TiV3 (P4/nmm), (001) surface; DFT-PBEsol; work function: 3.59 eV
P63/mmc Lu(0001) on Pm-3m MgAu(111); r²SCAN+rVV10; work of separation: 2.96 J/m²; shortest distance across: 2.69 Å; contact potential: -0.736 eV
CaWO4 (I41/amd); DFT-r2SCAN; bulk modulus: 81 GPa [expt.: CaWO4 (scheelite, I41/a): bulk modulus = 74 GPa (powder, ADXRD in diamond-anvil cell)]
Cu₂CdSiTe₂S₂ (C2); Boltzmann equation in r²SCAN; share of the lattice thermal conductivity that is tunnelling between modes at 300 K by the Boltzmann equation in r2SCAN: 1.93 %; ratio of the best direction's lattice thermal conductivity to the worst's at 300 K by the Boltzmann equation in r2SCAN: 1.12; lattice thermal conductivity in its worst direction at 300 K by the Boltzmann equation in r2SCAN: 3.46 W/(m K); mean width of the phonons, as a share of their frequency, at 300 K by the Boltzmann equation in r2SCAN: 2.71 %; mean lattice thermal conductivity at 300 K by the Boltzmann equation in r2SCAN: 3.73 W/(m K)